First-principles data

InAuSc(11-20) surface [#187] (9.3 Å thick) was studied in DFT (LDA) (remark: doubtful: it includes the strain energy of another functional's geometry), where its surface energy equals 1.6 J/m^2.

In3CoLu8 [#186] was studied in DFT (r2SCAN), where its mean atoms-in-molecules (AIM) basin volume for Lu equals 19.0 Å3, its mean atoms-in-molecules (AIM) basin volume for Co equals 30.9 Å3 and its mean atoms-in-molecules (AIM) basin volume for In equals 38.8 Å3.

Within HSE06 + SOC, In2Ca [#194] is found to have an intrinsic thermopower at 300 K of -12 uV/K, an intrinsic thermopower at 600 K of -24 uV/K and an intrinsic thermopower at 900 K of -33 uV/K.

NaSn3SbTe5 [R3m] was studied in r2SCAN+rVV10, where its nearest-neighbour Sn–Te distance equals 3.04 angstrom, its nearest-neighbour Sb–Te distance equals 3.10 angstrom and its nearest-neighbour Na–Te distance equals 3.21 angstrom.

IrPdSr2O6 [#12] was studied in DFT (r2SCAN), where its me* equals 3.90 mₑ.

Within DFT (r2SCAN), Al2W [#181] is found to have a resistivity × MFP, worst axis of 23.0 ×10⁻¹⁶ Ω m².

Experimentally, ThGeO4 (I41/amd) has a refractive index of 1.954 (at 589 nm, along c, polarizing microscope). Within DFT (r2SCAN), zircon thorium orthogermanate is found to have an ε_inf of 3.72, a vibrational part of the static dielectric constant of 9.95, a refractive index n of 1.93, a birefringence magnitude of 0.078, a below-gap reflectance of 0.101 and an electronic polarizability αe of 9.80 Å³ per formula unit.

The (100) surface of Cu3TaTe4 [P-43m] (ending in half a plane of Cu over 2 Te, from the bulk band edges) was studied in r2SCAN+rVV10, where its surface ionization potential (IP) equals 4.5 eV.

Within DFT (r2SCAN), Sc3CoRh2 [P4/mmm] is found to have a N_3d(EF) of Sc in states/(eV·Sc atom) of 0.24, a N_3d(EF) of Co in states/(eV·Co atom) of 0.18 and a N_4d(EF) of Rh in states/(eV·Rh atom) of 0.19.

A silver interstitial in AgTmSe2 [#19] (growth conditions giving the lowest defect formation energy) was studied in r2SCAN with HSE06 band edges, where its defect formation energy with EF halfway between the VBM and CBM equals 0.82 eV.

Within r2SCAN+rVV10, C28H26CuN4O10 [#2] is found to have a Vzz(Cu) of -14.4 ×10²¹ V/m², an EFG asymmetry parameter η at the Cu site of 0.12, a size of the Cu NMR quadrupolar coupling CQ of 76.5 MHz and a highest ν_NQR(Cu) of 38.3 MHz.

CuHfSiAs [#129] was studied in DFT (r2SCAN), where its per cent change in a-axis length for a unit-cell volume change of 1 per cent equals 0.27 and its percent expansion of the c axis for 1% volume expansion equals 0.46.

Within strained cells' stresses (r2SCAN+rVV10), GaAuSe2 [#72] (temperature: 600, bands: hse06, carriers: holes, doping: 19) is found to have a P-wave modulus (AMSET input) of 53 GPa.

Within hybrid DFT (HSE06), a pair made of an aluminum-on-boron substitution and an aluminum-on-boron substitution in hexagonal boron nitride (remark: Al_B–Al_B(-1) has rearranged away from the named sites) is found to have a defect magnetic moment μ in the q = -1 state of 1 μB.

Within DFT (r2SCAN), vanadium aluminium carbide MAX phase [#194] is found to have an average volume per atom of 12 Å³ per atom.

SrHCl3 [#14] was studied in DFT (r2SCAN), where its m* of holes at 17° from the a-axis equals 3.6 mₑ, its effective mass of holes in the b direction equals 5.3 mₑ and its hole effective mass mh* at 17° from the (001) normal equals 6.1 mₑ.

Ga2B3N5 [#8] was studied in evGW0@PBEsol, where its theoretical min. direct gap equals 5.113 eV.

LaAs2P3 [#11] was studied in DFT (r2SCAN), where its B0 equals 47 GPa.

CuYLaGe [#38] was studied in PET-MAD-S 1.6 (machine-learned potential), where its average volume per atom equals 25 Å³ per atom.

AgSb2F12 (silver(II) hexafluoroantimonate) [#2] was studied in rVV10, where its theoretical band-gap energy equals 0.0 eV.

Within r2SCAN+rVV10 and r2SCAN, SrGa2Se2S2 [Cccm] is found to have a ⟨ħω_LO⟩ of 29 meV.

Within r2SCAN+U shifted to the HSE06 gap, SrNiS2O8 [#148] is found to have an ordinary refractive index at 589 nm of 1.72 and a n (E ∥ c, λ = 589 nm) of 1.70.

C6H6CeNO8S [P-1] was studied in r2SCAN+rVV10 (remark: One compound that might be among its lowest competing phases, Ce2(SO4)3·4H2O (space group P2_1/c, with 116 atoms in its primitive cell), went uncalculated, so the energy above the hull may be too low), where its energy above hull (E_hull) equals 206 meV atom⁻¹.

Within r2SCAN+rVV10, the B-type pentoxide-type Ta2O5(100)/Pb(001) interface (remark: this method failed a lab check: a work of adhesion's change between two substrates) is found to have a reversible work per unit area to separate the interface into two free surfaces of 0.410 J/m^2, an adhesion work (no more than twice the surface energy of the metal) of 0.408 J/m^2 and a wetting angle θ of 97.2 degrees.

Within DFT (r2SCAN), AuCoS2 [#13] is found to have an electron effective mass for density of states calculations of 0.25 mₑ, an effective density of states in the conduction band at 300 K of 3.2e+18 cm⁻³, an energy separation between the two lowest conduction bands of 0.26 eV, a mh* of 0.32 mₑ, a density of states effective mass of holes of 1.4 mₑ and an effective density of states in the valence band at 300 K of 4.3e+19 cm⁻³.

Ga4Cu3RuCa2 [#115] was studied in DFT (r2SCAN), where its reflectivity at 450 nm equals 59 %, its reflectivity at 550 nm equals 65 %, its reflectivity at 633 nm equals 69 % and its reflectivity at 650 nm equals 68 %.

Within the study of doping limits (r2SCAN, against HSE06's band edges), YSmRbCsS4 [#51] is found to have a p-type doping limit above the VBM of 0.09 eV and an n-type doping limit below the conduction band minimum of -0.69 eV.

PtHfSe2Te2 [#156] was studied in r2SCAN+D3(BJ), where its heat of formation equals -0.8 eV atom⁻¹.

Sc4Pt5Al [P4/mmm] was studied in DFT (r2SCAN), where its Vzz(Al) equals -0.56 ×10²¹ V/m², its EFG asymmetry parameter η at the Al site equals 0.00, its size of the Al NMR quadrupolar coupling CQ equals 1.97 MHz and its highest ν_NQR(Al) equals 0.592 MHz.

CdAg2SiO4(110) surface [#82] (half a layer of AgCd termination above O, from the bulk band edges) was studied in hybrid DFT (HSE06), where its E_vac − E_CBM equals 4.2 eV.

TiPaKO5 [#15] was studied in DFT (r2SCAN), where its mean atoms-in-molecules (AIM) basin volume for K equals 19.7 Å3, its mean atoms-in-molecules (AIM) basin volume for Pa equals 15.9 Å3, its mean atoms-in-molecules (AIM) basin volume for Ti equals 8.6 Å3 and its mean atoms-in-molecules (AIM) basin volume for O equals 18.0 Å3.

Within a hydrogen-like model (on r2SCAN's band mass), a silicon-on-arsenic substitution in zincblende gallium(III) arsenide (remark: a hydrogen-like estimate) is found to have a defect acceptor level above the valence band edge of 0.03 eV and a depth ΔE of the deepest defect level from the closer of Ec and Ev of 0.03 eV.